- CoSrS2O8 (C2/m, No. 12): HSE (remark: without LO-TO splitting) top optical phonon 1258 cm-1
- ZnFeF5·2H2O (Imma, No. 74): r2SCAN+U (remark: without LO-TO splitting) top optical phonon 3632 cm-1
- Ag4Mg2LaSr5 (I4/mmm, No. 139): r²SCAN (remark: without LO-TO splitting) top optical phonon 169 cm-1
- GaBiSO6 (P312, No. 149): GGA-PBEsol (remark: without LO-TO splitting) top optical phonon 731 cm-1
- cubic double perovskite BYNO, +1% strain along [111], no Poisson relaxation: GGA-PBEsol (remark: without LO-TO splitting) top optical phonon 794 cm-1; vs lab value: unstrained Ba2YNbO6 (Fm-3m): highest zone-centre phonon 806 cm⁻¹ (powder, Raman)
- B2 GaCo, under 6 GPa pressure: PET-OMAD-S (machine-learned potential) (remark: without LO-TO splitting) top optical phonon 255 cm-1
- TiHf2Te6 (P-3m1, No. 164): HSE06+D3(BJ) (remark: without LO-TO splitting) top optical phonon 289 cm-1
- MgAl2HfO6 (R3): SevenNet-l3i5 (machine-learned potential) (remark: without LO-TO splitting) top optical phonon 680 cm-1
- C7H4I2Se (P21/m, No. 11): rVV10 (remark: without LO-TO splitting) top optical phonon 3082 cm-1
- purple plague (AuAl2): SevenNet-l3i5 (machine-learned potential) (remark: without LO-TO splitting) top optical phonon 227 cm-1
- SnCu2Br6 (R-3, No. 148), under 4 GPa pressure: vdW-DF2 (remark: without LO-TO splitting) top optical phonon 201 cm-1
- Sn3NbS2Se6 (P3m1, No. 156): r2SCAN+D3(BJ) (remark: without LO-TO splitting) top optical phonon 339 cm-1
- K3IO5 (P4/nmm): r²SCAN (remark: has imaginary modes; without LO-TO splitting) top optical phonon 816 cm-1
- magnesium hexafluoroantimonate (MgSb2F12) (C2, No. 5): r2SCAN+rVV10 (remark: without LO-TO splitting) top optical phonon 716 cm-1
- silver niobate (AgNbO3) (R-3c, No. 167): GGA-PBEsol (remark: without LO-TO splitting) top optical phonon 862 cm-1
- Ti3Zn2MgO8 (C2/m, No. 12): r2SCAN+U (remark: without LO-TO splitting) top optical phonon 671 cm-1